First-principles data

r²SCAN gives a neutral Se vacancy in Cu3MgScSe4 (P-43m) (Se-rich) a defect formation energy of 3.62 eV.
GGA-PBEsol gives tetragonal ThRu2Ge2 (I4/mmm) a resistivity of a square wire of width 8 nm at room temperature of 20.3 μΩ-cm.
r2SCAN+rVV10 gives monoclinic Co2(CO3)Br2 (C2) a max. atomic moment of 2.48 μB, a magnetisation μ0M of 0.00 T and an energy gain of the FM state over the most stable alternative spin configuration of -18 meV per magnetic atom.
rev-vdW-DF2 predicts that a 2D form of α-SnSe (3-layer slab) (remark: doubtful) has a cleavage energy Ecl of 0.47 J m⁻².
MS2 gives Sb4SeTe5 (C2/m) (remark: doubtful: it includes the strain energy of another functional's geometry) a heat of formation of -0.13 eV per atom.
r2SCAN+rVV10 predicts that a tetragonal Th2BiSb3(111) slab (P-4m2) has a WF of 4.09 eV.
r²SCAN gives Th2RhC2 (I4/mmm) a heat of formation of -0.51 eV per atom.
GGA-PBEsol predicts that cubic ZnO (F-43m) (ε_[110] = +2.4%, uniaxial) has an orientationally averaged effective hole mass (harmonic average) of 0.317 m_e, a GH of 39.23 GPa, an E_VRH of 107.8 GPa, a strain energy per atom of 2.032 meV/atom and a uniaxial stress (+ tensile, − compressive) of 2.580 GPa. As measured, unstrained ZnO (P63mc) has a Young's modulus of 125 GPa (polycrystal, 298 K). As measured, unstrained ZnO (wurtzite, P63mc) has a hole mass of 0.59 m_e. As measured, unstrained ZnO (zincite, P63mc) has a shear modulus of 46.8 GPa (single crystal, 298 K).
derived from G0W0@HSE06 predicts that monoclinic Rb7Br9 (P2/m) (start: HSE06) has a band gap increase from HSE06 to G0W0 of 1.84 eV.
r²SCAN gives B20 MnSi (P2_13) a magnetic moment of 1.01 Bohr magnetons per atom. In the lab, MnSi (P213) shows a saturation moment per atom of 0.2 μB (below Curie temperature).
GGA-PBEsol predicts that full-Heusler VFe2Ga has a heat of formation of -0.38 eV per atom.
GGA-PBEsol gives monoclinic SnGe3Si2N8 (Pm) (ε_[100] = +0.8%, uniaxial) (remark: doubtful) an orientationally averaged effective hole mass (harmonic average) of 1.694 m_e.
GFN1-xTB (tight binding) gives zinc-blende AlP (F-43m) (+1% uniaxial strain along [111]) a strain energy per atom of 0.793 meV/atom and a uniaxial stress (+ tensile, − compressive) of 1.155 GPa.
MACE-MPA-0 (machine-learned potential) gives L12 Pt3In ((001) biaxial strain, ε∥ = -1.5%, ε⊥ = 0) a strain energy per atom of 9.792 meV/atom and an average in-plane normal stress (+ tensile, − compressive) of -6.482 GPa.
r²SCAN predicts that Zr2Ga (I4/mcm) has a heat of formation of -0.53 eV per atom. As measured, it has a formation enthalpy of -160.2 kJ/mol, or -0.5535 eV/atom (powder, high-temperature direct synthesis calorimetry).
r2SCAN+rVV10 predicts that monoclinic BiTeIO6 (P2_1) has a magnetic moment of 0.00 Bohr magnetons per atom.
GGA-PBEsol gives tetragonal ordered Mg0.5Zn0.5O (P4/mmm) (+1.6% equibiaxial strain in (110)) a lattice constant a of 3.007 angstrom, a length of lattice vector c of 4.306 angstrom, a density of 5.192 g/cm³, an average distance from each atom to its closest neighbor of 2.095 angstrom, a distance from magnesium to the closest atom in its first coordination shell of 2.095 angstrom and a longest Mg–X distance (X = first-shell neighbor) of 2.157 angstrom.
r2SCAN+U predicts that orthorhombic FeF3 (Cmmm) has a max. atomic moment of 4.07 μB, a magnetisation μ0M of 0.00 T and an energy gain of the FM state over the most stable alternative spin configuration of -118.7 meV per magnetic atom. As measured, FeF3 (R-3c) has a saturation magnetisation of 0.004 T (300 K, weak net moment of antiferromagnet). As measured, FeF3 (pyrochlore, Fd-3m) has an ordered moment of 3.32 μB (for Fe, neutron diffraction).
r²SCAN gives trigonal NbMoCN (P3m1) a frequency of the lowest Γ-point optical mode (negative values denote imaginary frequencies) of 211.2 cm⁻¹, an ab-plane electron-phonon resistivity at room temperature of 19.89 μΩ-cm, a ρph(300 K) along c of 27.77 μΩ-cm, a λep of 0.133 and an electron mean free path at room temperature of 17.25 nm.
VASP (PBEsol) gives the Σ3(111) grain boundary in tungsten with two segregated boron atoms a specific grain-boundary energy of -0.548 J m⁻², a separation work of 5.60 J m⁻² and an embrittling potency ΔE_emb of -0.585 eV per solute.
EAM (force field) predicts that L12 PdAu3 (Pm-3m) has a GH of 33.56 GPa, an E_VRH of 94.60 GPa, an elastic stiffness constant C11 of 198.1 GPa, an elastic stiffness constant C12 of 161.4 GPa, an elastic stiffness constant C44 of 50.34 GPa and a ν_VRH of 0.409.
MACE-MPA-0 (machine-learned potential) predicts that trigonal YAlNAs (P3m1) has a GH of 16.71 GPa, an E_VRH of 46.87 GPa, an elastic stiffness constant C11 of 136.1 GPa, an elastic stiffness constant C12 of 85.72 GPa, an elastic stiffness constant C13 of 51.95 GPa and an elastic stiffness constant C33 of 95.74 GPa.
GGA-PBEsol gives galena (PbS) (Fm-3m) (at 3 gigapascals) a GH of 35.14 GPa, an E_VRH of 90.81 GPa, an elastic stiffness constant C11 of 182.1 GPa, an elastic stiffness constant C12 of 18.08 GPa, an elastic stiffness constant C44 of 18.28 GPa and a ν_VRH of 0.292. In the lab, PbS (Fm-3m) at ambient pressure shows a shear modulus of 31.9 GPa (295 K, Voigt-Reuss-Hill average of measured elastic constants). In the lab, PbS (cubic, Fm-3m) at ambient pressure shows a C44 of 24.8 GPa. In the lab, PbS (galena, Fm-3m) at ambient pressure shows a Young's modulus of 83.3 GPa (isotropic mean value for mineral), a C11 of 127 GPa (single crystal, 298 K) and a C12 of 29.8 GPa (single crystal, 298 K). In the lab, PbS (rock salt, Fm-3m) at ambient pressure shows a Poisson's ratio of 0.28 (ultrasonic sound velocity).
HSE gives rhombohedral MgSiF6 (R-3) a calculated band gap Eg of 10.41 eV.
r2SCAN with spin-orbit coupling predicts that orthorhombic In2AlAsTe3 (Pmm2) has a r2SCAN Rashba coefficient αR at the valence band maximum of 1.41 eV Å and a valence-band-edge valley splitting calculated with r²SCAN of 0.000 meV.
GGA-PBE predicts that tetragonal LuAlN2 (P4/mmm) (lattice fixed to that of ScAlN2) has a GH of 204.8 GPa, an E_VRH of 499.5 GPa, an elastic stiffness constant C11 of 573.3 GPa, an elastic stiffness constant C12 of 182.6 GPa and an elastic stiffness constant C13 of 144.3 GPa.
r²SCAN gives hexagonal ScBeGa (P6_3/mmc) a B0 of 96 GPa.
a sum over the Fermi surface (r2SCAN on LDA's structure, without spin-orbit coupling) predicts that La3In (P63/mmc) has a resistivity scaling figure of merit ρ0 × λ (worst axis) of 23.1 10⁻¹⁶ Ω m² and a spin polarization of the current (negative for minority spin) of 0.0 %.
r²SCAN gives cubic Sr3In (Fm-3m) a heat of formation of -0.19 eV per atom.
r²SCAN predicts that triclinic Cs3GdO3 (P-1) (remark: the magnetic order is undecided) has a max. atomic moment of 6.78 μB, a magnetisation μ0M of 0.00 T and an energy gain of the FM state over the most stable alternative spin configuration of 0.0 meV per magnetic atom.
HSE predicts that orthorhombic TlCuHfSe3 (Cmcm) has a calculated band gap Eg of 1.31 eV.
HSE gives rhombohedral perovskite LaGaO3 a volume per atom of 11.8 Å^3/atom. Measurements on it find a volume of 11.91 Å³/atom (diffraction).